We ran HSE06 on Ag1 Na1 O1 (I4/mmm, tetragonal) and found that its theoretical band gap is 2.40 eV.
When As1 Ru1 Te1 (P2<sub>1</sub>/c, monoclinic) is calculated with HSE06, the theoretical band gap is 1.64 eV.
We ran an optimally tuned hybrid with spin-orbit coupling on O9 Po3 Te1 (R-3, rhombohedral) and found that its theoretical band gap is 3.94 eV.
We ran HSE06@PBE on K1 La1 S2 (R-3m, rhombohedral) (+1.5% biaxial strain in the (0001) plane) and found that its theoretical band gap is 3.62 eV. Measurements on K1 La1 S2 (R-3m) find a band gap of 3.82 eV (doped, band edge in photoluminescence excitation).
We ran r2SCAN on ordered Ta<sub>0.5</sub>Nb<sub>0.5</sub>P (P4/mmm, tetragonal) and found that its theoretical band gap is 0.00 eV.
When O2 Sn1 Zn1 (Aem2, orthorhombic) is calculated with LDA, the theoretical band gap is 1.66 eV.
We ran r2SCAN on Ac2ZnO4 (P4/nmm) and found that its theoretical band gap is 1.91 eV.
When LiI (Cmcm) is calculated with r2SCAN+rVV10, the theoretical band gap is 4.61 eV. As measured, LiI (Fm-3m) has a band gap of 6.4 eV.
When Mg2 N4 Si1 Th1 (I-42m, tetragonal) (start: r²SCAN) is calculated with GW (G0W0@r2SCAN), the theoretical band gap is 4.50 eV.
We ran HSE06 on CuAu-ordered Ga<sub>0.5</sub>Al<sub>0.5</sub>N and found that its theoretical band gap is 4.17 eV.
When diamond cubic Si (at 2 GPa) is calculated with PBEsol, the theoretical band gap is 0.43 eV. Experiment gives Si (crystalline, Fd-3m) at ambient pressure a band gap of 1.1 eV.
When 2H-SiC (+3% biaxial strain in the (10-10) plane) is calculated with HSE06@PBE, the theoretical band gap is 3.00 eV. As measured, unstrained SiC (2H, P63mc) has a band gap of 3.3 eV (indirect).